Simulation summary

Q: What does r²SCAN give for Mg2Pd8Te [Immm]?
A: The free-carrier plasma energy without interband screening is 3.90 eV, the lowest unscreened intraband plasma energy over electric-field directions is 3.67 eV, the −Re(ε)/Im(ε) at a wavelength of 633 nm is 0.32, the total solar absorptance of an opaque surface is 39 %, the visible light transmittance of a 10 nm film is 28 % and the spectral extent of optical hyperbolicity is 0.00 eV.

Task: estimate the GGA-PBEsol result for Na3Ba3P2Sb [P-62m].
Answer: lowest zone-center optical phonon frequency (negative if imaginary) 56.55 cm^-1

Q: What does r2SCAN+rVV10 give for Ti(10-10) covered by Ti3Al(10-10)?
A: The work per unit area to separate the interface into two free surfaces is 4.81 J/m^2, the minimum interfacial distance is 2.87 Å and the work function difference (Ti3Al minus Ti) is -0.387 eV.

Task: estimate the MS0 result for Ga substituting for V in VSnS2Se2 [P-3m1] (1 in 4) (remark: doubtful: it includes the strain energy of another functional's geometry).
Answer: substitution energy 1.7 eV

Task: estimate the r²SCAN result for Y3AsSe2 [P-3m1].
Answer: shortest Y–As bond length 2.85 Å and shortest Y–Se bond length 2.89 Å

Task: estimate the r²SCAN result for SnGe4Se6 [C2/m].
Answer: average distance between Sn and its 6 nearest neighbours 2.768 Å and average distance between Ge and its 6 nearest neighbours 2.828 Å

Task: estimate the r2SCAN+rVV10 result for PbCdInBr5 [C2/c].
Answer: average Bader volume per Pb atom 25.6 Å³, average Bader volume per Cd atom 21.4 Å³, average Bader volume per In atom 33.7 Å³ and average Bader volume per Br atom 40.7 Å³

Q: What does HSE give for rock-salt CrN [Fm-3m]?
A: The isotropic modulus of rigidity is 211 GPa, the effective isotropic Young modulus Y is 504 GPa, the Poisson's ratio of a randomly oriented polycrystal is 0.196, the C11 is 636 GPa, the C12 is 97.0 GPa and the C13 is 97.0 GPa.
As measured, it has a Young's modulus of 400 GPa (298 K). As measured, CrN (Fm-3m) has a Poisson's ratio of 0.22 (film) and a C11 of 540 GPa (film, X-ray diffraction strain analysis of a polycrystalline coating).

Q: What does r²SCAN give for K2Zn5As4 [Cmcm]?
A: The energy above the convex hull is 2 meV atom⁻¹, the cohesive energy is 2.32 eV/atom and the density ρ is 4.96 g cm⁻³.

Q: What does r²SCAN give for HfZrAu2 [P4mm]?
A: The volume is 20 Å3/atom.

Task: estimate the GGA-PBEsol result for MgC2 [P4_2/mnm] (+3% biaxial strain in the (100) plane).
Answer: average electron effective mass 0.44 m_e

Task: estimate the HSE06 + SOC result for p-type transport in SrZn2WN4 [I-42m].
Answer: largest ratio of power factor to scattering time at 300 K 17 ×10¹⁰ W/(m K² s), largest ratio of power factor to scattering time at 600 K 56 ×10¹⁰ W/(m K² s) and largest ratio of power factor to scattering time at 900 K 81 ×10¹⁰ W/(m K² s)

Task: estimate the r2SCAN+rVV10 result for Ba6SbTe2Br3 [C2/m].
Answer: E_form -1.9 eV/atom

Task: estimate the r2SCAN+rVV10 result for Ba2CaRh [Immm].
Answer: exfoliation energy per unit area 31.2 meV/Å^2

Q: What does r²SCAN give for TaNb15 [Cmmm]?
A: The bulk modulus is 177 GPa.

Q: What does r2SCAN+D3(BJ) give for CdO [Fm-3m] (remark: doubtful: the gap is so narrow that the bands may be crossed or inverted)?
A: The calculated electronic band gap is 0.1 eV.
In experiments on it, the optical gap is 2.3 eV (undoped).